DFT results

Task: estimate the r2SCAN meta-GGA result for Ru$_{2}$ZrAl [P4/mmm, #123].
Answer: volume 15.3 Å^3/atom

Q: What does HSE06 hybrid DFT give for PbS [I4/mmm, #139]?
A: The electronic contribution to the dielectric constant is 9.58, the real part of the refractive index is 3.09, the Δn is 0.802, the optical reflectivity at photon energies below E$_{g}$ is 0.262 and the α$_{e}$ is 10.1 Å³ per formula unit.
In experiments on PbS (Fm-3m), the electronic permittivity is 17 (infrared refractive index) and the refractive index is 3.9 (at 589 nm).

Q: What does anisotropic Eliashberg theory in r2SCAN give for Ti3ON3 [I-43m]?
A: The anisotropic Eliashberg T$_{c}$ (r2SCAN, with any spin-orbit correction) is 3.4 K.

Task: estimate the rVV10 result for Ti$_{2}$Ge [I4/mcm, #140].
Answer: mean density of states in a window of roughly ±0.2 eV centred on E$_{F}$ 0.529 states/eV per atom

Q: What does r2SCAN+rVV10 give for amorphous Si77Al23 oxide (remark: a learned potential made the glass; the cells have voids)?
A: The glass-limit thermal conductivity at 300 K from Cahill's formula is 1.1 W/m·K, the Cahill–Pohl κ$_{min}$(T → ∞) is 1.3 W/m·K, the longitudinal sound velocity is 6.02 km s⁻¹ and the transverse speed of sound is 3.59 km s⁻¹.

Task: estimate the r2SCAN meta-GGA result for GaHf$_{4}$S$_{8}$ [F-43m, #216].
Answer: density of electronic states at ε$_{F}$ 0.41 per eV per atom

Q: What does r2SCAN meta-GGA give for a neutral vanadium vacancy defect ($\mathrm{Va_{V}}$) in Ca$_{2}$V$_{2}$O$_{7}$ [C2/m, #12] (vanadium-rich environment)?
A: The formation energy without structural relaxation is 17.43 eV and the change in net magnetic moment is 1 Bohr magnetons.

Q: What does r2SCAN+rVV10 give for C$_{22}$H$_{12}$N$_{2}$O$_{2}$S [P-1, #2]?
A: The volume is 9.8 Å^3/atom.
In the lab, it shows a volume of 10.21 Å³/atom (173 K, diffraction).

Q: What does r2SCAN+U+rVV10 give for RbNa2MnCl6 [P1]?
A: The formation energy relative to the convex hull is 87 meV atom⁻¹ and the volumetric mass density is 2.55 g cm⁻³.

Task: estimate the r2SCAN meta-GGA result for the (21-30) surface of Mn2Al5 [P63/mmc].
Answer: surface formation energy 1.59 J/m²

Task: estimate the r2SCAN+rVV10 and r2SCAN result for ZnGa$_{2}$Te$_{3}$Se [P1, #1] (remark: signs depend on the cell's orientation).
Answer: piezoelectric charge constant (d$_{31}$) -0.1 pC/N, piezoelectric charge constant (d$_{32}$) 1.1 pC/N, piezoelectric charge constant (d$_{33}$) -1.0 pC/N, piezoelectric charge constant (d$_{34}$) 0.6 pC/N, piezoelectric charge constant (d$_{35}$) 0.1 pC/N and piezoelectric charge constant (d$_{36}$) -1.9 pC/N

Q: What does r2SCAN+SOC give for ordered AgTe$_{0.5}$SeS$_{0.5}$ [Cc, #9] (remark: The undoped crystal's own electrons and holes change the coefficient by 10 μV/K or more up to 10¹⁸ per cm³ at 600 K and up to 10¹⁹ at 900 K, and the second set's often at heavier doping and lower temperature too. Those values hang on the gap, and on giving electrons and holes the same relaxation time. r2SCAN usually makes a gap too narrow. HSE06 gives these bands a gap of 1.24 eV)?
A: The intrinsic electrical conductivity divided by the relaxation time at 600 K is 0.0057 ×10¹⁸ per Ω m s and the intrinsic electrical conductivity divided by the relaxation time at 900 K is 0.12 ×10¹⁸ per Ω m s.

Q: What does DFT-LDA give for Fe$_{2}$AsI [R3m, #160] (at 6 GPa)?
A: The mean density of states in a window of roughly ±0.2 eV centred on E$_{F}$ is 1.123 states/eV per atom, the Fermi-surface average of v$_{F}$ is 1.407 10⁵ m/s, the spin polarization near the Fermi level is -5.75 % and the maximum local spin moment is 1.105 Bohr magnetons.

Task: estimate the r2SCAN with HSE06 band edges result for selenium substituting for sulfur ($\mathrm{Se_{S}}$) in SrS$_{2}$ [I4/mcm, #140] (Δμ at the growth limit of lowest defect ΔH$_{f}$).
Answer: defect formation energy at mid-gap 0.16 eV

Q: What does r2SCAN meta-GGA give for BaGa$_{2}$O$_{4}$ [Cmc2$_{1}$, #36]?
A: The enthalpy of formation is -2.45 eV atom⁻¹.

Task: estimate the r2SCAN+SOC result for electrons as charge carriers in SrIr$_{2}$Ge$_{2}$ [I4/mmm, #139] (remark: The undoped crystal's own electrons and holes change the coefficient by 10 μV/K or more up to 10²¹ per cm³ at 300 K, up to 10²¹ at 600 K and up to 10²¹ at 900 K, and the second set's often at heavier doping and lower temperature too. Those values hang on the overlap, and on giving electrons and holes the same relaxation time. HSE06 gives these bands no gap).
Answer: thermopower at 900 K for a doping level of 1e+18 cm⁻³ -2 μV/K, thermopower at 900 K for a doping level of 1e+19 cm⁻³ -2 μV/K, thermopower at 900 K for a doping level of 1e+20 cm⁻³ -2 μV/K and thermopower at 900 K for a doping level of 1e+21 cm⁻³ -2 μV/K

Task: estimate the r2SCAN+rVV10 result for TlInGeCl6 [P312].
Answer: formation energy relative to the convex hull 52 meV atom⁻¹, E$_{coh}$ per atom 3.09 eV atom⁻¹, volumetric mass density 3.76 g cm⁻³ and DFT+SOC formation energy -1.186 eV atom⁻¹

Task: estimate the r2SCAN meta-GGA result for Ba2InZrO6 [Fm-3m].
Answer: absorption cross section per particle volume (C$_{abs}$/V) for a small sphere immersed in water, 400 to 700 nm 1.0 μm²/μm³ and absorption cross section per particle volume (C$_{abs}$/V) for a small sphere immersed in water, 700 to 1350 nm 20 μm²/μm³

Q: What does DFT-LDA give for BaMg$_{2}$P$_{2}$O$_{8}$ [R-3, #148]?
A: The hole effective mass (harmonic mean over directions) is 2.093 m_0.

Task: estimate the r2SCAN meta-GGA result for Ca$_{5}$Ga$_{2}$As [I4/mcm, #140].
Answer: partial DOS of Ca 3d states at E$_{F}$ per eV and Ca atom 0.36, partial DOS of Ga 4s states at E$_{F}$ per eV and Ga atom 0.009, partial DOS of Ga 4p states at E$_{F}$ per eV and Ga atom 0.71, partial DOS of As 4s states at E$_{F}$ per eV and As atom 0.010 and partial DOS of As 4p states at E$_{F}$ per eV and As atom 0.12

Q: What does HSE06 hybrid DFT give for AgHg$_{4}$F$_{10}$ [C2/m, #12]?
A: The max abs(m) in Ag atomic spheres is 0.61 Bohr magnetons and the max abs(m) in F atomic spheres is 0.11 Bohr magnetons.

Task: estimate the r2SCAN meta-GGA result for the SrAl$_{2}$Ge$_{2}$ (0001) surface [P-3m1, #164] (a half layer of Sr termination above Ge).
Answer: azimuthally averaged tensile surface stress 0.2 N/m

Task: estimate the GGA-PBEsol result for NbRhSn half-Heusler.
Answer: lowest zone-center optical phonon frequency (negative if imaginary) 189.6 1/cm, mean κ$_{lat}$ (T = 300 K) 17.62 W/m·K and average lattice thermal conductivity of the isotopically pure crystal at 300 K 18.05 W/m·K

Q: What does r2SCAN meta-GGA give for AgRh$_{2}$S$_{4}$ [Fd-3m, #227]?
A: The Rh–S nearest-neighbor distance is 2.37 Å and the Ag–S nearest-neighbor distance is 2.46 Å.